Q: What does r²SCAN with HSE06 band edges give for Si on As's site in Ag2CuAsO4 [P1] (in the growth that favours it most) (remark: further charges may be stable)?
A: The formation energy with Fermi level at valence band top (charge -1) is 2.06 eV.

Task: estimate the revPBE+D3 result for gallium phosphide (GaP).
Answer: isotropic shear modulus 53.3 GPa, isotropic Young's modulus 133 GPa, isotropic Poisson's ratio 0.245, elastic constant C11 135 GPa, elastic constant C12 62.4 GPa and elastic constant C13 62.4 GPa
When it is measured, the shear modulus is 56.5 GPa, the Young's modulus is 142 GPa, the Poisson's ratio is 0.31 (single crystal), the C11 is 140.5 GPa (quoted from Yogurtcu et al. 1981) and the C12 is 62.53 GPa (single crystal, 300 K).

Q: What does r²SCAN give for SrMg₄ [I4/m, tetragonal]?
A: The energy of formation is 0.0 eV per atom.

Q: What does LDA give for Cs₂Na₂ZrS₃Se [P1, triclinic]?
A: The computed smallest direct gap is 2.822 eV.

Q: What does r²SCAN shifted to the HSE06 gap give for LN-type zinc metatitanate?
A: The refractive index at 589 nm (across c) is 2.33 and the refractive index at 589 nm (along c) is 2.21.

Q: What does r²SCAN+rVV10 give for chalcopyrite magnesium germanium arsenide?
A: The energy of formation is -0.3 eV per atom.

Task: estimate the r²SCAN+rVV10 result for Ba6P2N [P21/c].
Answer: electrons outside the atoms per formula unit 0.14

Q: What does r²SCAN with HSE06 band edges give for a nitrogen-for-selenium substitution in Cu₂MgSiSe₃S [Cm, monoclinic] (Wyckoff 4b, (x, y, z) = (0.12, 0.23, 0.74)) (remark: further charges may be stable)?
A: The zero phonon line (electron capture at charge 0) is 1.70 eV, the relaxation energy (electron capture at charge 0) is 0.13 eV, the mean phonon energy (electron capture at charge 0) is 48 meV, the classical barrier to nonradiative capture (electron capture at charge 0) is 4.64 eV, the emission peak if radiative (electron capture at charge 0) is 1.57 eV and the emission width at 300 K (electron capture at charge 0) is 0.22 eV.